Calculated properties

Task: estimate the r²SCAN result for Au4BaGe2 [No. 12].
Answer: states at the Fermi level per eV per atom of its element (Ba 5d) 0.24, states at the Fermi level per eV per atom of its element (Au 5d) 0.053, states at the Fermi level per eV per atom of its element (Ge 4s) 0.047 and states at the Fermi level per eV per atom of its element (Ge 4p) 0.29

Task: estimate the r²SCAN result for BeCaO4Si [No. 9].
Answer: magnetic moment 0.00 μB/atom

Task: estimate the r²SCAN result for BiO6Sr2Ti [No. 148].
Answer: volume 13.7 Å³/atom

Q: What does r²SCAN give for ErFeZn2 [P-1]?
A: The volume is 17.3 Å³/atom.

Q: What does r²SCAN give for Co2Zn [No. 139]?
A: The absorption of a small sphere in water (400 to 700 nm) is 19 μm²/μm³ and the absorption of a small sphere in water (700 to 1350 nm) is 4.8 μm²/μm³.

Task: estimate the r²SCAN result for Ni2VS4 [Imma].
Answer: site moments (V) 1.38 μB

Task: estimate the LDA result for wolframite-type MoNiO4.
Answer: largest spin moment on one atom 1.434 μB
In the lab, MoNiO4 (C2/m) shows an ordered moment of 1.62 μB (for Ni, 1.5 K, neutron powder diffraction).

Q: What does r²SCAN give for ErFe2B2 [I4/mmm]?
A: The resistivity times mean free path along worst axis is 16.7 ×10⁻¹⁶ Ω m² and the spin polarisation of current is 62 %.

Q: What does HSE06 give for HfLi3Pa3Se8 [No. 166]?
A: The computed band gap is 0.26 eV.

Task: estimate the r²SCAN result for BiC2Sc4Sn [No. 187].
Answer: plasma frequency 4.43 eV, rms Fermi velocity 5.56 ×10⁵ m/s, resistivity times mean free path 18.5 ×10⁻¹⁶ Ω m², lowest plasma frequency 1.03 eV, highest plasma frequency 5.38 eV and resistivity times mean free path along best axis 13.0 ×10⁻¹⁶ Ω m²

Q: What does r2SCAN+DMFT at 600 K give for Cu2O4Si [No. 141] (double counting: following, bands: r2scan, kelvin: 600)?
A: The magnetic ions' share of the states at the poorer edge of the gap by DMFT, taken as 0 if there is no gap or a wide band sets it is 42 %.

Task: estimate the r²SCAN result for Au2CuSc4Zn [No. 166].
Answer: states at Fermi level with spin-orbit coupling 0.59 per eV per atom